Simulation summary

crystal; space group; case; experiment; theory; average volume per atom [Å³ per atom]
B2 ruthenium monoaluminide; Pm-3m; -; volume 13.39 Å³/atom (diffraction); r2SCANh; 13
Ca3SiN3H; C2/c; -; -; r²SCAN; 14
intermetallic Sr8Pd2In; C2/m; -; -; r²SCAN; 39
intermetallic Co5Al6; Immm; -; -; HSEsol; 12
calcium copper silicide CaCuSi2; Cmcm; -; -; HSE06; 19
GeAs2Se5; R-3m; NSP calculation; -; r2SCAN+rVV10; 23
CsKTl2Cl8; I-4; -; -; r2SCAN+rVV10; 32
In4GeSb2Se; I-42m; -; -; GGA-PBEsol; 32
intermetallic Ca2AuSn2; C2/m; -; -; r²SCAN; 26
La2Rh4SnP3; P-4m2; -; -; r²SCAN; 18
hafnium zirconium carbide Hf2ZrC; C2/m; -; -; GGA-PBEsol; 18
Bi2SnO4; P21/c; -; -; r2SCAN+rVV10; 17
Cu2HgSiSe4; I-42m; -; -; GGA-PBEsol; 22
calcium zinc germanide Ca2Zn6Ge3; P-62m; -; -; r²SCAN; 19
vanadium molybdenum boride VMoB2; P-1; -; -; PET-OMat-S (machine-learned potential); 10
nitrosyl fluoroborate ((NO)(BF4)); Pnma; -; -; r2SCAN+rVV10; 11
lanthanum niobium nitride La3NbN4; Pmn2_1; -; -; r²SCAN; 19
intermetallic HfRuIrAl; F-43m; -; -; LDA; 15
PrPdBi; F-43m; -; -; r²SCAN; 27
intermetallic Co2AgCu3Al2; R3m; -; -; r²SCAN; 13
intermetallic YGa2; P6/mmm; -; volume 21.10 Å³/atom (diffraction); r²SCAN; 21
rubidium uranium plutonium oxide RbUPuO6; C2/m; -; -; r²SCAN; 19
B19 TiPt; -; +3% uniaxial strain parallel to [001]; unstrained TiPt (Pm-3m): volume 16.26 Å³/atom (diffraction); r²SCAN; 16
barium silver copper fluoride BaAg4Cu3F12; Im-3; -; -; r²SCAN; 15